Simulation summary

W2P4TeSe3 (Pm)
functional: r2SCAN+rVV10
volume: 21.9 Å³ per atom

ZnHg4SSeTe3 (Cm, monoclinic)
functional: r2SCAN
volume: 30.6 Å³ per atom

V2MoO5 (Cc, monoclinic)
functional: r2SCAN+U
volume: 10.9 Å³ per atom

Rb2Cu3PuF12 (P-1, triclinic)
functional: r2SCAN+U
volume: 16.9 Å³ per atom

Cs3Ag2I (P4/mmm, tetragonal), -3% uniaxial strain along [100]
functional: MACE-MPA-0 (machine-learned potential)
volume: 46.7 Å³ per atom

Ti8PbGe3 (Imm2), at 7.5 GPa
functional: HSE06
volume: 15.5 Å³ per atom

HfZr4N5 (I4/mmm), +0.75% biaxial strain in the (110) plane
functional: r2SCAN
volume: 12.1 Å³ per atom

3R delafossite YCuO2
functional: PBEsol
volume: 15.1 Å³ per atom

FeCo3 (R-3m, rhombohedral)
functional: PBEsol
volume: 10.6 Å³ per atom

AlP (P6_3mc, hexagonal)
functional: r2SCAN+rVV10
volume: 20.4 Å³ per atom

TiTaRuAl3 (Amm2, orthorhombic)
functional: HSE06
volume: 15.2 Å³ per atom

Mg2Zn5O7 (Imm2, orthorhombic), Imm2 order with 43% unlike pairs
functional: MACE-MPA-0 (machine-learned potential)
volume: 12.3 Å³ per atom

Sc5C (R-3m, rhombohedral)
functional: r2SCAN
volume: 21.7 Å³ per atom

SrTiN2 (I-42d)
functional: PBEsol
volume: 15.2 Å³ per atom

Ru2Co8In5Ga (I4/mmm, tetragonal)
functional: r2SCAN
volume: 14.2 Å³ per atom

Cs2NaLiTeSe (I212121)
functional: PBEsol+D3(BJ)
volume: 31.5 Å³ per atom

LiAgCrO4 (I-4, tetragonal)
functional: PBEsol
volume: 14.3 Å³ per atom

YSc2O4 (Cmmm, orthorhombic)
functional: r2SCAN+rVV10
volume: 12.9 Å³ per atom

Re2OsB6 (P6_3/mmc, hexagonal)
functional: r2SCAN
volume: 9.0 Å³ per atom

CaNi2GeP (I4mm, tetragonal)
functional: r2SCAN
volume: 15.2 Å³ per atom

Hf2In2C (R-3m, rhombohedral), -1.5% biaxial strain in the (0001) plane
functional: PBEsol
volume: 18.6 Å³ per atom

InGaZnO4 (R3m, rhombohedral), +1.5% biaxial strain in the (11-20) plane
functional: GAM
volume: 12.6 Å³ per atom

Zn16Si15CAs16P16 (C2, monoclinic)
functional: r2SCANh
volume: 19.8 Å³ per atom

HfC0.767N0.233 (Fm-3m, cubic), random solid solution
functional: r2SCAN
volume: 12.3 Å³ per atom

B6P (Cmce, orthorhombic)
functional: r2SCAN
volume: 9.1 Å³ per atom

SrNiSnGe2 (I4mm, tetragonal)
functional: PBEsol
volume: 20.4 Å³ per atom

Ca2LaPt2PdGa3 (Amm2, orthorhombic), at 3 GPa
functional: r2SCAN
volume: 19.8 Å³ per atom

LaWN3 (P4mm, tetragonal)
functional: r2SCAN
volume: 13.4 Å³ per atom

V8Re (I4/mmm, tetragonal)
functional: PBEsol
volume: 13.1 Å³ per atom

LiNaBi2Te4 (Imma, orthorhombic), Imma order with 62% unlike pairs
functional: PBEsol
volume: 29.9 Å³ per atom

CrB-type ZrPt
functional: r2SCAN
volume: 19.1 Å³ per atom
experiment: ZrPt (Pm-3m): volume 18.13 Å³/atom (diffraction)

wurtzite-stannite Cu2HgSiS4
functional: r2SCAN
volume: 19.2 Å³ per atom